r-BN (R3m), under 3 GPa pressure by r2SCAN+rVV10 → lattice constant a 2.494 Å, unit-cell edge length c 9.216 Å, crystal density 2.490 g/cm³, average nearest-neighbor distance ⟨dNN⟩ 1.440 Å, distance from boron to the closest atom in its first coordination shell 1.440 Å, longest B bond length in the first coordination shell 1.440 Å [experiment: BN (r-BN, R3m) at ambient pressure: a = 2.504, c = 10 Å (298 K, X-ray structural analysis); BN (rhombohedral, R3m) at ambient pressure: density = 2.25 g/cm³]
H4PbNCl3 (R3), under 8 GPa pressure by r2SCAN → lattice constant a 6.954 Å, unit-cell edge length c 10.42 Å, crystal density 3.785 g/cm³, average nearest-neighbor distance ⟨dNN⟩ 1.549 Å, distance from nitrogen to the closest atom in its first coordination shell 1.019 Å, longest N bond length in the first coordination shell 1.031 Å
OsGe2 (C2/m) by RPBE → lattice constant a 9.140 Å, b-axis lattice constant 3.150 Å, unit-cell edge length c 7.799 Å, lattice angle β 119.18 deg
ordered MnSi0.5Ge0.5 (P21), biaxial ε∥ = -1.6%, (001) plane by PBEsol → lattice constant a 4.482 Å, b-axis lattice constant 4.481 Å, unit-cell edge length c 4.606 Å, crystal density 7.561 g/cm³, average nearest-neighbor distance ⟨dNN⟩ 2.291 Å, distance from germanium to the closest atom in its first coordination shell 2.315 Å
AlBN2 (Pmn21) by r2SCAN → lattice constant a 2.830 Å, b-axis lattice constant 5.016 Å, unit-cell edge length c 4.518 Å, crystal density 3.408 g/cm³, average nearest-neighbor distance ⟨dNN⟩ 1.636 Å
CoHgF2 (R-3m), spins parallel by PBEsol → lattice constant a 2.930 Å, unit-cell edge length c 23.98 Å, crystal density 8.311 g/cm³, average nearest-neighbor distance ⟨dNN⟩ 2.249 Å
MgZn2SeTe2 (Imm2) by r2SCAN → lattice constant a 4.304 Å, b-axis lattice constant 12.83 Å, unit-cell edge length c 6.086 Å, crystal density 4.836 g/cm³, average nearest-neighbor distance ⟨dNN⟩ 2.548 Å, distance from zinc to the closest atom in its first coordination shell 2.471 Å
ordered Ge1.5Si1.5N4 (R3), uniaxially strained by +1.5% along [0001] by HSE06 → lattice constant a 9.316 Å, unit-cell edge length c 5.819 Å, crystal density 4.718 g/cm³, average nearest-neighbor distance ⟨dNN⟩ 1.761 Å, distance from nitrogen to the closest atom in its first coordination shell 1.733 Å, longest N bond length in the first coordination shell 1.860 Å
CaCuBi (P63mc) by PBEsol → lattice constant a 4.591 Å, unit-cell edge length c 7.540 Å, crystal density 7.543 g/cm³, average nearest-neighbor distance ⟨dNN⟩ 2.820 Å, minimum interatomic distance 2.739 Å
ordered Cd0.75Hg0.25Te (R3m) by HSE06 → lattice constant a 4.642 Å, unit-cell edge length c 45.45 Å, crystal density 6.157 g/cm³, average nearest-neighbor distance ⟨dNN⟩ 2.841 Å, distance from tellurium to the closest atom in its first coordination shell 2.840 Å, longest Te bond length in the first coordination shell 2.846 Å
ZnSe (R3m) by r2SCAN → lattice constant a 4.002 Å, unit-cell edge length c 29.53 Å
RbAuI3 (C2/m) by PBEsol → lattice constant a 13.340 Å, unit-cell edge length c 8.437 Å, lattice angle β 118.45 deg [experiment: a = 13.447, b = 7.873, c = 8.767 Å (single crystal, 200 K, single-crystal X-ray diffraction, on the paper's own axes)]
double perovskite MgLa2GeO6 by r2SCAN → lattice constant a 5.521 Å, unit-cell edge length c 13.33 Å, crystal density 6.663 g/cm³, average nearest-neighbor distance ⟨dNN⟩ 2.019 Å, distance from oxygen to the closest atom in its first coordination shell 1.894 Å, longest O bond length in the first coordination shell 2.044 Å
Ir5Pt (Cmmm) by r2SCAN → lattice constant a 3.863 Å, b-axis lattice constant 11.63 Å, unit-cell edge length c 3.864 Å, crystal density 22.12 g/cm³, average nearest-neighbor distance ⟨dNN⟩ 2.697 Å
ordered Ge0.75Si0.25 (Pmm2) by HSE06 → lattice constant a 3.959 Å, b-axis lattice constant 6.527 Å, unit-cell edge length c 6.852 Å, crystal density 4.614 g/cm³, average nearest-neighbor distance ⟨dNN⟩ 2.408 Å, shortest distance between non-H atoms 2.376 Å
NbCu2CoAl2 (Pmma), +2% uniaxial strain along [010] by r2SCAN → lattice constant a 4.181 Å, b-axis lattice constant 2.901 Å, unit-cell edge length c 12.94 Å, crystal density 7.043 g/cm³, average nearest-neighbor distance ⟨dNN⟩ 2.489 Å, distance from copper to the closest atom in its first coordination shell 2.445 Å